Within r2SCAN+rVV10, cubic thallium vanadium sulfide (Tl3VS4) (I-43m, cubic) is found to have an elastic constant C11 of 60.6 GPa, an elastic constant C12 of 14.7 GPa and an elastic constant C44 of 3.9 GPa.

Within r2SCAN with HSE06's shift, a-Si0.95Sr0.05OxNy (N/(N+O) = 0.93) (remark: a learned potential made the glass) is found to have a calculated Tauc bandgap Eg of 4.470 eV and a refractive index (633 nm) of 2.001.

Within r2SCAN+rVV10 shifted to the HSE06 gap, monoclinic MgMnTe4 (P21/c, monoclinic) is found to have a calculated E_onset − Eg of 0.33 eV, a lowest photon energy with direct absorption coefficient α_dir ≥ 10 μm⁻¹ of 1.90 eV, an α_direct at λ = 589 nm of 22 per μm and a theoretical maximum power conversion efficiency of a 0.5 μm thick solar cell from direct absorption of 23.7 %.

Holes in tetragonal BaY2PdO5 (P4/mbm, tetragonal) was studied in HSE06 with spin–orbit coupling, where its largest ratio of power factor to scattering time at 300 K equals 28 ×10¹⁰ W/(m K² s), its largest ratio of power factor to scattering time at 600 K equals 49 ×10¹⁰ W/(m K² s) and its largest ratio of power factor to scattering time at 900 K equals 55 ×10¹⁰ W/(m K² s).

Ta2WGe6 (C222) was studied in DFT (r2SCAN), where its electron-phonon coupling constant λ equals 0.336 and its electronic MFP λe (T = 300 K) equals 7.478 nm.

Y3Ga4Al4 (Immm) was studied in DFT (r2SCAN), where its average QTAIM charge of Y equals 1.54 e, its average QTAIM charge of Ga equals -1.73 e and its average QTAIM charge of Al equals 0.58 e.

Within r2SCAN+U, Ba2CoSi2O7 (P-421m) is found to have a heat capacity per unit mass at constant volume and 298 K of 0.431 J/g·K.

Experimentally, Nb (Im-3m) has a volume of 18.07 Å³/atom (diffraction). hexagonal close-packed columbium was studied in DFT (LDA), where its average volume per atom equals 18 Å^3/atom.

the cubic InP(110)/tetragonal CdSnP2(110) heterojunction was studied in r2SCAN+rVV10 (remark: not checked against measurements), where its valence-band edge of InP above that of CdSnP2 equals -0.05 eV and its conduction-band edge of InP above that of CdSnP2 equals 0.17 eV.

A (010) slab of double perovskite NaNd2IrO6 (O-terminated, with O beneath) was studied in DFT (r2SCAN) (remark: 4f moments left out), where its sphere-integrated magnetic moment of the topmost iridium atoms equals 0.75 Bohr magnetons.

Within DFT (r2SCAN), monoclinic InZr2Te4 (P2/m, monoclinic) is found to have a modulus of elasticity in shear of 17 GPa and a Young's modulus of 42 GPa.

Within B1WC, Ag2ZnGeS2Se2 (Fmm2) is found to have a calculated lowest direct band-gap energy E_dir of 1.033 eV.